Computed values

We ran LDA on InAlSb<sub>2</sub> (R3m, #160) (+1% biaxial strain in the (0001) plane) (remark: doubtful: the gap is so narrow that the bands may be crossed or inverted) and found that its calculated minimum direct band gap is 0.137 eV.
We ran GGA-PBEsol on Pb<sub>4</sub>SnSe<sub>2</sub>Te<sub>3</sub> (Imm2, #44) (+4.5% biaxial strain in the (010) plane, other dimensions held) and found that its calculated minimum direct band gap is 0.456 eV.
We ran PBE0 on γ-GaSe (R3m, #160) (+0.8% uniaxial strain along [11-20]) and found that its calculated minimum direct band gap is 2.439 eV. Experimentally, unstrained GaSe (R3m) has a band gap of 2.0 eV.
We ran HSE on YInTa<sub>2</sub>O<sub>8</sub> (P2, #3) and found that its calculated minimum direct band gap is 5.274 eV and its median optical transition energy E<sub>med</sub> is 10.07 eV.
When CsYCdBr<sub>6</sub> (P312, #149) is calculated with HSE, the calculated minimum direct band gap is 4.571 eV.
We ran rSCAN on GaBN<sub>2</sub> (Aem2, #39) (on the lattice of AlBN2) and found that its calculated minimum direct band gap is 4.017 eV.
We ran WC on RbBrF<sub>6</sub> (R-3m, #166) and found that its calculated minimum direct band gap is 3.695 eV.
We ran optB88-vdW on LaAuO2 (Pnnm) (+1.5% biaxial strain in the (010) plane) and found that its calculated minimum direct band gap is 2.520 eV.
When TiSn<sub>2</sub>SSe<sub>5</sub> (P3m1, #156) (on the lattice of HfSn2SSe5) is calculated with LDA, the calculated minimum direct band gap is 0.395 eV.
When SrPb<sub>5</sub>Se<sub>6</sub> (C2/m, #12) is calculated with HSE, the calculated minimum direct band gap is 1.388 eV.
We ran HSE06+D3(BJ) on BaP<sub>2</sub>O<sub>4</sub>H<sub>4</sub> (Ccce, #68) (+1% uniaxial strain along [001], other dimensions held) and found that its calculated minimum direct band gap is 6.721 eV and its harmonic average of the effective mass of holes over crystal directions is 1.622 m₀.
We ran LDA on ilmenite-type LiTaO<sub>3</sub> and found that its calculated minimum direct band gap is 4.426 eV. Measurements on LiTaO3 (R3c) find a smallest direct gap of 4.9 eV (298 K).
When Ba<sub>2</sub>AuO<sub>2</sub>F (R-3m, #166) (on the lattice of Ba2AgO2F) is calculated with HSE, the calculated minimum direct band gap is 3.773 eV.
We ran rVV10 on W2Se3Te (P3m1) (+3% biaxial strain in the (0001) plane) and found that its calculated minimum direct band gap is 0.712 eV.
We ran r2SCANh on Pb<sub>4</sub>ZnS<sub>4</sub>Te (Imm2, #44) and found that its calculated minimum direct band gap is 1.102 eV.
We ran GGA-PBEsol on Ga<sub>5</sub>AlP<sub>4</sub>As<sub>2</sub> (Cm, #8) and found that its calculated minimum direct band gap is 1.290 eV.
We ran MGGAC on 6H-SiC (+1.6% biaxial strain in the (0001) plane) and found that its calculated minimum direct band gap is 3.893 eV. Experiment gives unstrained SiC (3C, F-43m) a smallest direct gap of 6.0 eV (298 K).
We ran rev-vdW-DF2 on LiBS<sub>2</sub> (I-42d, #122) and found that its calculated minimum direct band gap is 2.373 eV.
We ran r²SCAN on Sn3GeO8 (C2/m) and found that its calculated minimum direct band gap is 1.762 eV.
We ran HISS on Pb<sub>5</sub>Se<sub>4</sub>Te (R-3m, #166) (at 8 GPa) and found that its calculated minimum direct band gap is 0.468 eV.
When In4AlP4As (I-4m2) (at 1 GPa) is calculated with rMS-RPBEl, the calculated minimum direct band gap is 1.005 eV.
We ran r²SCAN on Mg<sub>3</sub>NBi (Pm-3m, #221) (at 5 GPa) and found that its calculated minimum direct band gap is 1.359 eV.
We ran HSE06+D3 on VS<sub>2</sub>IBr (P-1, #2) and found that its calculated minimum direct band gap is 2.092 eV.
When PbB2HfO6 (R-3) is calculated with r²SCAN, the calculated minimum direct band gap is 4.842 eV.
When an isolated sheet of Cu<sub>2</sub>CrS<sub>4</sub> (P-42m, #111) (2 layers) is calculated with HSE (remark: doubtful: the run may have ended in a false, metastable or unconverged electronic or spin state), the calculated minimum direct band gap is 1.445 eV.
We ran r²SCAN on CdGa2SiN4 (I-42m) (at 10 GPa) and found that its calculated minimum direct band gap is 2.638 eV.
When BSe (P-3m1, #164) (on the lattice of BS) is calculated with Hartree-Fock, the calculated minimum direct band gap is 11.04 eV.
We ran B3PW91 on Al2BAs3 (P3m1) (+3% biaxial strain in the (0001) plane) and found that its calculated minimum direct band gap is 1.348 eV.
When Ga<sub>2</sub>InAs<sub>3</sub> (P3m1, #156) is calculated with r2SCAN+D3(BJ)-ATM+SOC, the calculated minimum direct band gap is 0.249 eV.
We ran vdW-DF-cx on C<sub>4</sub>HN<sub>5</sub> (P2<sub>1</sub>/c, #14) (+1.5% uniaxial strain along [100]) and found that its calculated minimum direct band gap is 4.039 eV.
We ran RS-DDH on K2NaSbO4 (I-4) and found that its calculated minimum direct band gap is 6.065 eV.
When Rb<sub>2</sub>CdSnTe<sub>4</sub> (I-42m, #121) is calculated with GGA-PBEsol, the calculated minimum direct band gap is 0.989 eV.